First-principles data

Task: estimate the r2SCAN result for trigonal Co1 Cu2 Ni2 in P-3m1.
Answer: volume 11 Å³/atom

Q: What does SevenNet-l3i5 (machine-learned potential) give for monoclinic Ta2O5 (ditantalum pentoxide) in C2/m (under uniaxial strain of +2.4% in the [100] direction)?
A: The volume is 19 Å³/atom.
Experimentally, unstrained Ta2O5 (Pmmm) has a volume of 12.73 Å³/atom (diffraction).

Task: estimate the r2SCAN+U result for monoclinic K2 O4 Pu1 Sr1 in P2/m.
Answer: volume 17 Å³/atom

Task: estimate the HSE06+D3 result for monoclinic C1 Cl3 F3 Si1 in C2/m.
Answer: volume 22 Å³/atom
As measured, it has a volume of 21.24 Å³/atom (diffraction).

Q: What does HSE06 give for trigonal I1 Mg1 O6 Tl1 in P312 (under 8 GPa)?
A: The volume is 11 Å³/atom.

Task: estimate the r2SCAN result for cubic Hf1 Pd2 Zr3 in Fd-3m.
Answer: volume 20 Å³/atom

Q: What does r2SCAN+rVV10 give for hexagonal Ag1 Nb1 S2 in P-6m2?
A: The volume is 19 Å³/atom.

Task: estimate the r2SCAN result for monoclinic Bi2 O9 Sr4 in P21/c.
Answer: volume 15 Å³/atom

Q: What does PBEsol give for CaSc2O4 in Pnma?
A: The volume is 12 Å³/atom.
In experiments on it, the volume is 12.20 Å³/atom (diffraction).

Task: estimate the r2SCAN+SOC result for Ti4W5 in P-3m1.
Answer: volume 16 Å³/atom

Q: What does r2SCAN give for cubic Cd1 Cu4 Ho1 in F-43m?
A: The volume is 15 Å³/atom.
When it is measured, the volume is 15.75 Å³/atom (diffraction).

Task: estimate the optPBE-vdW result for tetragonal ZrGeO4 (zirconium orthogermanate) in I41/amd (+0.5% (001) biaxial strain).
Answer: volume 12 Å³/atom
Measurements on unstrained ZrGeO4 (I41/a) find a volume of 10.41 Å³/atom (diffraction).

Task: estimate the r2SCAN result for orthorhombic Ge1 La1 N1 O2 in Pmma.
Answer: volume 11 Å³/atom

Q: What does PET-OMat-S (machine-learned potential) give for RbMgBi in P4/nmm (-2.25% biaxial strain in the (110) plane)?
A: The volume is 36 Å³/atom.

Q: What does r2SCAN+rVV10 give for monoclinic Co5 Pt1 Se12 in C2/m?
A: The volume is 19 Å³/atom.

Task: estimate the r2SCAN result for Mg2GaAl2 in P2/m.
Answer: volume 18 Å³/atom